Measured properties

As measured, As2S2F3 (Pbcm, Z = 8, diffraction) is found to have a conventional cell volume of 1118 Å³.

TmRu4B4 (LuRu4B4 type, I41/acd, Z = 8) was studied experimentally, and its conventional cell volume equals 825.9 Å³.